{"compound": "Ca2MnCuZn2Si2", "space_group": "Pmmn, no. 59", "method": "r²SCAN", "mean atomic volume [Å³/atom]": 19}
{"compound": "wolframite-type manganese(II) molybdate", "system": "-0.75% biaxial strain in the (001) plane", "method": "MS-PBEl", "mean atomic volume [Å³/atom]": 11, "experiment": "unstrained MnMoO4 (C2/m): volume 14.23 Å³/atom (diffraction)"}
{"compound": "Co5Cu4", "space_group": "I4/mmm, no. 139", "method": "PET-OMat-S (machine-learned potential)", "mean atomic volume [Å³/atom]": 11}
{"compound": "Lu4Sb2BiAs", "space_group": "R-3m, no. 166", "system": "R-3m order with 20% unlike pairs", "method": "PET-OMAD-S (machine-learned potential)", "remark": "doubtful: it relaxed to a cell whose proportions differ from the given one's by over 8%", "mean atomic volume [Å³/atom]": 27}
{"compound": "TaNbAsSb", "space_group": "Pmm2, no. 25", "method": "GGA-PBEsol", "mean atomic volume [Å³/atom]": 19}
{"compound": "HfTi5Si4", "space_group": "P4/m, no. 83", "method": "mBEEF", "mean atomic volume [Å³/atom]": 15}
{"compound": "LaRh", "space_group": "Cmcm, no. 63", "method": "r²SCAN", "mean atomic volume [Å³/atom]": 24}
{"compound": "YScV2O8", "space_group": "I-4m2, no. 119", "method": "GGA-PBEsol", "mean atomic volume [Å³/atom]": 12}
{"compound": "CeRh", "space_group": "Cmcm, no. 63", "method": "r²SCAN", "mean atomic volume [Å³/atom]": 22}
{"compound": "Rb2NaLiBr4", "space_group": "P4mm", "method": "GGA-PBEsol", "mean atomic volume [Å³/atom]": 33}
{"compound": "CaLaPt2In4", "space_group": "Amm2", "method": "r²SCAN", "mean atomic volume [Å³/atom]": 23}
{"compound": "C4Si", "space_group": "R3m, no. 160", "system": "-1.2% uniaxial strain along [0001]", "method": "PET-MAD-S 1.6+D3(BJ) (machine-learned potential)", "mean atomic volume [Å³/atom]": 7}
{"compound": "ZnV2O6 (zinc metavanadate)", "space_group": "Amm2, no. 38", "method": "SevenNet-l3i5+D3(BJ) (machine-learned potential)", "mean atomic volume [Å³/atom]": 15, "experiment": "ZnV2O6 (C2): volume 11.07 Å³/atom (diffraction)"}
{"compound": "Ti2Mn3Sb2", "space_group": "R3m, no. 160", "method": "r²SCAN", "mean atomic volume [Å³/atom]": 18}
{"compound": "Zn2YSi2", "space_group": "P4/mmm, no. 123", "method": "HSE", "mean atomic volume [Å³/atom]": 18}
{"compound": "double perovskite Ba2LuRuO6", "system": "started as Fm-3m", "method": "r²SCAN", "mean atomic volume [Å³/atom]": 14, "experiment": "volume 14.15 Å³/atom (diffraction)"}
{"compound": "Pd8SnGe", "space_group": "C2/m, no. 12", "method": "HISS", "mean atomic volume [Å³/atom]": 17}
{"compound": "LiAu2Si", "space_group": "Fm-3m, no. 225", "method": "WC", "mean atomic volume [Å³/atom]": 15}
{"compound": "Cd4SnSe5", "space_group": "I4/mmm, no. 139", "system": "+0.75% uniaxial strain along [110]", "method": "r²SCAN", "mean atomic volume [Å³/atom]": 24}
{"compound": "C28F14O6", "space_group": "P21/c, no. 14", "method": "rVV10", "mean atomic volume [Å³/atom]": 12}
{"compound": "monoclinic magnesium wolframate", "method": "r²SCAN", "mean atomic volume [Å³/atom]": 11, "experiment": "volume 11.00 Å³/atom (diffraction)"}
{"compound": "CBr4", "space_group": "C2/c", "system": "at 8 GPa", "method": "r2SCAN+D3(BJ)", "mean atomic volume [Å³/atom]": 21}
{"compound": "WGaSi", "space_group": "P-1, no. 2", "system": "no spin", "method": "r²SCAN", "mean atomic volume [Å³/atom]": 14}
{"compound": "SrCa2Au6", "space_group": "Immm, no. 71", "method": "r²SCAN", "mean atomic volume [Å³/atom]": 24}
{"compound": "Sr3Cu2In7", "space_group": "R-3m, no. 166", "method": "r²SCAN", "mean atomic volume [Å³/atom]": 26}
{"compound": "SnSb4Te7", "space_group": "P-3m1, no. 164", "method": "rev-vdW-DF2", "mean atomic volume [Å³/atom]": 33}
{"compound": "LaRh2NiB", "space_group": "P4/mmm", "method": "HSE", "mean atomic volume [Å³/atom]": 15}
{"compound": "RbLaSTe", "space_group": "R3m", "method": "vdW-DF3-opt2", "mean atomic volume [Å³/atom]": 35}
{"compound": "Sc3NiIr2Sn3", "space_group": "P-62m, no. 189", "method": "r²SCAN", "mean atomic volume [Å³/atom]": 18}
{"compound": "CaSnN2", "space_group": "Pna21, no. 33", "method": "HSE", "mean atomic volume [Å³/atom]": 16}
{"compound": "Cs2Cu(CO3)2", "space_group": "C2/m, no. 12", "method": "r²SCAN", "mean atomic volume [Å³/atom]": 17}
{"compound": "La3Cu6Ga5", "space_group": "Immm, no. 71", "method": "r²SCAN", "mean atomic volume [Å³/atom]": 18}